CrHg3S2O4 (P21/c, Z = 4, diffraction) was studied experimentally, and its unit-cell volume equals 731 Å³.
CaFeSO (P63mc, Z = 2, 6 K, neutron diffraction) was studied experimentally, and its unit-cell volume equals 139 Å³.
As measured, NaCoO2 (rhombohedral layered, R-3m, hexagonal axes, Z = 3, 300 K, hexagonal setting, powder XRD) is found to have a unit-cell volume of 113 Å³.
As measured, CoH17S2N5ClO4 (Pnma, Z = 4, diffraction) is found to have a unit-cell volume of 1080 Å³.
As measured, Ba2Mg(BO3)2 (R-3m, hexagonal axes, 33 atoms per cell, X-ray diffraction) is found to have a unit-cell volume of 408 Å³.
As measured, GeRh2 (Pnma, Z = 4, diffraction) is found to have a unit-cell volume of 165 Å³.
As measured, Sr2FeMoO6 (tetragonal double perovskite, I4/m, 20 atoms per cell, polycrystal, X-ray Rietveld refinement) is found to have a unit-cell volume of 245 Å³.
As measured, CoIn2S4 (spinel, Fd-3m, 56 atoms per cell) is found to have a unit-cell volume of 1210 Å³.